r2SCAN shifted to the HSE06 gap run on Cs₃Ba(AsO₄)₂ (C2/m) finished: calculated absorption onset relative to the band gap = 0.05 eV, direct optical absorption onset E_onset at 10 μm⁻¹ = 2.48 eV, α_dir(589 nm) = 0.00 per μm, ideal solar cell efficiency for a 0.5 μm thick absorber with direct absorption only = 11.4 %
GGA-PBEsol run on laurite (RuS₂), arsenic on the sulfur site, 1/16 substitution finished: calculated widest gap in the density of states around EF = 0.355 eV, calculated gap between the highest occupied and lowest unoccupied levels = 0.000 eV [observed: undoped RuS2 (Pa-3): band gap 1.3 eV (single crystal, optical)]
HSE run on ScPtNiGa(11-20) (P-6m2), 4.1 Å thin film (remark: doubtful: it includes the strain energy of another functional's geometry) finished: E_surf = 1.6 J m⁻²
r2SCAN+rVV10 with HSE06 band edges run on Ba₂ZrS₄(001)/Rb₂TeCl₆(100) interface finished: valence band lineup (Ba₂ZrS₄ measured from Rb₂TeCl₆) = 1.16 eV, conduction band lineup (Ba₂ZrS₄ measured from Rb₂TeCl₆) = -0.552 eV
HSE run on PbInBrF₂ (P2₁/m) finished: calculated band gap = 3.2 eV
r2SCAN with spin–orbit coupling run on InGa₂N₃ (Cc) (remark: The undoped crystal's own electrons and holes change the coefficient by 10 μV/K or more up to 10¹⁸ per cm³ at 900 K, and the second set's often at heavier doping and lower temperature too. Those values hang on the gap, and on giving electrons and holes the same relaxation time. r2SCAN usually makes a gap too narrow. HSE06 gives these bands a gap of 1.92 eV) finished: intrinsic Seebeck coefficient at 900 K = -455 μV K⁻¹
r2SCAN+rVV10 run on WMoSe4 (P-6m2), (11-28) surface finished: E_surf = 1.0 J m⁻²
HISS run on Ti₄Ni₄In₂BiSb (I-4) finished: aggregate compressional wave velocity VP = 5.449 km s⁻¹, transverse sound velocity vt of the polycrystalline aggregate = 3.001 km s⁻¹, θD from the mean sound velocity = 386.9 K
HSE run on Cu2CdGeTe4 (I-4), -4.5% biaxial strain in the (001) plane finished: calculated direct band gap = 0.431 eV
r²SCAN run on AlPO4·2H2O (P21/c) finished: phonon free energy Fph(50 K) = 168 meV per atom, phonon free energy Fph(100 K) = 168 meV per atom, phonon free energy Fph(200 K) = 163 meV per atom, phonon free energy Fph(298 K) = 154 meV per atom, phonon free energy Fph(600 K) = 102 meV per atom, phonon free energy Fph(1000 K) = -11 meV per atom
r2SCAN+rVV10 run on Ca3Bi2 (P-3m1), at 600 K finished: median free path of the heat carriers = 15 nm, thermal-conductivity-weighted median phonon group velocity = 2.0 km s⁻¹, median lifetime of heat-carrying phonons = 6.1 ps
r²SCAN run on Zr4NbC5 (I4/mmm), (101) surface, ending in half a plane of Zr over C, Zr, C and Nb finished: E_vac − EF = 3.2 eV
r²SCAN run on TaRuSi (Pnma) finished: volume = 15 Å³ per atom
r²SCAN run on Ta₃WCo₈ (R3m), FM state finished: DOS near EF (about ±0.4 eV) = 1.004 states/eV per atom, spin polarisation in the vicinity of the Fermi level = -8.00 %, largest local spin magnetic moment μ_spin = 1.592 μ_B
r2SCAN with spin–orbit coupling run on Nb₆MnSn (Pm-3) finished: Nb orbital moment for magnetization along the a axis = -0.008 μ_B, Mn orbital moment for magnetization along the a axis = -0.004 μ_B
r2SCAN+rVV10 run on Pm-3m NiAl(110) on I-42d MgGeAs2(110) (remark: this method failed a lab check: work of separation) finished: W_sep = 1.53 J m⁻²
r2SCAN+rVV10 with HSE06 band edges run on chalcopyrite MgSnAs₂, carbon on the arsenic site, at the chemical potential limit most favorable to the defect finished: formation energy (charge 0, Fermi level at VBM) = 3.40 eV, formation energy (charge -1, Fermi level at VBM) = 3.43 eV
r2SCAN with HSE06 band edges run on SrY₂Si₃O₁₀ (P-1), lithium on the strontium site (remark: further charges may be stable) finished: luminescence band width at 300 K for capture of an electron by the defect with charge 0 = 0.79 eV
r2SCAN+rVV10 run on Y₂Te₂S (Ibam) finished: single-crystal elastic constant C44 = 14.5 GPa, single-crystal elastic constant C55 = 25.0 GPa, single-crystal elastic constant C66 = 17.6 GPa
r²SCAN run on SrTa2Nb2O6 (P4/mmm) finished: interband ε2 averaged over 800–2500 nm = 6.1
r²SCAN run on LaPd2Au (Pmma) (remark: metallic, and in good metals electrons carry most of the heat) finished: ratio of bulk modulus to shear modulus = 3.12, longitudinal speed of sound = 3.67 km s⁻¹, transverse wave speed cT = 1.74 km s⁻¹, Debye sound velocity vD = 1.96 km s⁻¹, Debye temperature θD = 212 K, minimum lattice thermal conductivity = 0.53 W/m-K
r²SCAN run on AgMg₂InO₄ (I-42m) finished: lowest optical phonon frequency at Γ (imaginary shown as negative) = 72.97 cm^-1
r²SCAN run on SrYAl₄ (F-43m) finished: DOS at the Fermi level = 0.46 per eV per atom
r2SCAN with HSE06 band edges run on kyawthuite (BiSbO4) (C2/c), Bi vacancy (remark: further charges may be stable) finished: unpaired electron number in the q = +3 state = 0.00, unpaired electron number in the q = +2 state = 1, unpaired electron number in the q = +1 state = 0.00, unpaired electron number in the q = -1 state = 0.00, unpaired electron number in the q = -3 state = 0.00